We ran r²SCAN on Pt4PdY (space group F-43m) and found that its mean atomic volume is 17.5 Å3/atom.
When Rh3MoV2 (space group P4/mmm) is calculated with r²SCAN, the mean atomic volume is 13.8 Å3/atom.
When ZnRhY2 (space group P21/m) is calculated with r²SCAN, the mean atomic volume is 22.3 Å3/atom.
Experimentally, PdCu3 (Pm-3m) at ambient pressure has a volume of 12.56 Å³/atom (diffraction). When L12 PdCu3 (space group Pm-3m) (at 3 GPa) is calculated with MEAM (force field), the mean atomic volume is 11.8 Å3/atom.